{"formula": "Li2MgS2", "sg": "P6_3mc, #186", "xc": "r2SCANh", "calculated energy band gap [eV]": 4.77}
{"formula": "B3AsP2", "sg": "R3m, #160", "xc": "PBE0", "formation energy per atom [eV/atom]": -0.34}
{"formula": "TaTiC2", "sg": "P4/mmm", "xc": "DFT (PBE)", "remark": "doubtful", "density of states N(E) averaged over approximately EF ± 0.4 eV [states/eV per atom]": 0.305, "energy of mixing ΔE_mix (reference states: TaC and TiC, both in space group Fm-3m) [meV/atom]": -58.54}
{"formula": "FeAg3", "sg": "Pm-3m, #221", "xc": "DFT (r2SCAN)", "remark": "not the ground state; doubtful: it includes the strain energy of another functional's geometry", "mixing energy relative to Ag and Fe in the Fm-3m structure [meV/atom]": 177.2}
{"formula": "YRh", "sg": "Pnma", "xc": "DFT (r2SCAN)", "mean atomic volume [Å3/atom]": 20.9, "measured": "YRh (Pm-3m): volume 19.77 Å³/atom (diffraction)"}
{"formula": "LiZr2OsCu2", "sg": "P-3m1, #164", "xc": "DFT (r2SCAN)", "crystallographic density Dx [g/cm3]": 8.74, "energy relative to competing phases [meV/atom]": 128, "cohesive energy (E_coh) [eV/atom]": 4.98, "N(EF) [per eV per atom]": 0.63}
{"formula": "Na3Li", "sg": "R-3m, #166", "xc": "DFT (r2SCAN)", "formation energy per atom [eV/atom]": 0.03}
{"formula": "Y3Sc3RuTe2", "sg": "P-62m", "xc": "DFT (r2SCAN)", "crystallographic density Dx [g/cm3]": 5.68, "energy relative to competing phases [meV/atom]": -11, "cohesive energy (E_coh) [eV/atom]": 4.80, "N(EF) [per eV per atom]": 0.90}